Simulation summary

SnHgBi₂F₅ (space group P1̄) by HISS -> theoretical bandgap energy E_g from HISS 0.72 eV, theoretical difference between the lowest direct and fundamental band gaps (E_dir − E_g) in HISS 0.61 eV
TaNaN₂ (space group R3̄m) by PBEsol -> electron effective mass m* 0.60 m₀
rhombohedral Sb, ε_biax = -1% in the (0001) plane by vdW-DF-cx -> theoretical bandgap 0.00 eV; vs experiment: unstrained Sb (amorphous): band gap 0.1 eV
rock-salt SiC (space group Fm-3m) by PBE -> theoretical bandgap 0.00 eV; vs experiment: SiC (hexagonal, P63mc): band gap 3.0 eV (293 K)
KPo (space group P63/mmc) by r²SCAN+rVV10 -> shear modulus μ 8 GPa, tensile modulus 21 GPa
MoP₂ (space group I4/mcm) by r2SCAN -> formation enthalpy -0.28 eV per atom
Mo₃MnK₄O₁₂ (space group P1̄) by r²SCAN+U -> largest site-resolved magnetic moment 4.10 μB, μ_0M 0.00 T, energy change from FM to the most stable non-FM ordering -5 meV per magnetic atom
w-AlN by HSE06 -> theoretical minimum vertical band gap 5.487 eV; vs experiment: band gap 6.02 eV (298 K, direct)
GaFe₇N₈ (space group F4̄3m) by r2SCAN -> largest site-resolved magnetic moment 3.26 μB, μ_0M 0.00 T, energy change from FM to the most stable non-FM ordering -459 meV per magnetic atom
Mn₃CuRbS₄ (space group P2/m) by r2SCAN -> ρ_calc 3.26 g/cc, atomization energy per atom 3.89 eV per atom, electronic DOS g(E_F) 0.606 per eV per atom
kawazulite (Bi₂SeTe₂), sheet, 1L nanosheet by PBE+D3(BJ) -> cleavage energy E_cl 0.44 J m-2
rhombohedral CrCl3 (space group R-3) by HSE06 -> E_g^HSE06 3.90 eV; vs experiment: optical gap 1.76 eV (single crystal, low-temperature absorbance)
Bi₂Sr₆O₉ (space group P2) by r2SCAN -> mean atomic volume 18.4 Å3/atom
MgKAs (space group P6₃/mmc) by HSEsol -> theoretical bandgap 1.43 eV
PaSe (space group Fm3̄m), ISPIN = 1 by r2SCAN -> ρ_calc 10.89 g/cc, atomization energy per atom 5.75 eV per atom, electronic DOS g(E_F) 2.335 per eV per atom
AlInPSb (space group P3m1) by PBEsol -> Debye temperature (elastic) 263.7 K
TiCs₂Ge₃O₉ (space group P6₃/m) by r²SCANh -> theoretical bandgap 4.64 eV
Ta3Mo3C4 (space group P3m1), -0.8% biaxial strain in the (0001) plane by LDA -> theoretical bandgap 0.00 eV
NiThAsN (space group P4/nmm) by r²SCAN+rVV10 -> mean atomic volume 16.9 Å3/atom
PdBa (space group Cmcm) by PBEsol (remark: without LO-TO splitting) -> highest-frequency Γ mode without LO–TO splitting 126 cm^-1
Pa3Pt2Cd4 (space group P-62m) by r2SCAN (remark: the magnetic order is undecided) -> magnetic moment per atom 0.00 μB per atom
zinc-blende CdTe (space group F4̄3m), uniaxial [111] strain of -3% by revTPSS -> orientationally averaged effective hole mass (harmonic average) 0.203 m₀, E(ε) − E(0) 4.664 meV/atom, uniaxial stress (+ tensile, − compressive) -1.367 GPa; vs experiment: unstrained CdTe (zincblende, F-43m): hole mass 0.66 m_e (77 K)
V₂NiF₁₂ (space group R3̄) by r²SCAN+U -> ρ_calc 3.44 g/cc
KNi2S2 (space group I4/mmm) by r2SCAN (remark: doubtful) -> magnetic moment per atom 0.46 μB per atom
SbAl₃As₄ (space group P4̄3m) by PET-MAD-S 1.6 (machine-learned potential) -> minimum optical phonon frequency ω_min at the Γ point (imaginary modes negative) 29.47 cm^-1
Mg7CdTa4O18 (space group P3) by HSE06 -> theoretical bandgap 5.47 eV
(011)-oriented MoTiAs₂ surface (space group Pmc2₁) by RPBE -> DFT-RPBE adsorption energy E_ads of H -0.87 eV
SeI3Br2 (space group Pmm2) by r²SCAN+rVV10 -> magnetic moment per atom 0.00 μB per atom
infinite-layer CuCaO₂, ε_biax = +2% in the (100) plane by PBEsol -> density of electronic states g(E) within roughly 0.2 eV on either side of the Fermi level 0.177 states/eV per atom, average Fermi velocity 6.682 10⁵ m/s, Drude plasma energy ħω_p averaged over directions 4.295 eV, directionally averaged resistivity–mean free path product 18.66 10⁻¹⁶ Ω m², E(ε) − E(0) 6.276 meV/atom, average in-plane stress (σ_xx + σ_yy)/2 (tensile > 0) 4.161 GPa
GaS, sheet, uniaxial ΔL/L_0 = +6% along the in-plane direction orthogonal to a shortest lattice vector by r2SCAN -> minimum optical phonon frequency ω_min at the Γ point (imaginary modes negative) 63.36 cm^-1
Fe2SiS4 (space group Fd-3m) by r2SCAN (remark: the magnetic order is undecided) -> largest site-resolved magnetic moment 3.38 μB, μ_0M 0.00 T
PtCs₂P₂ (space group Cmcm) by r²SCAN+rVV10 (remark: without LO-TO splitting) -> highest-frequency Γ mode without LO–TO splitting 507 cm^-1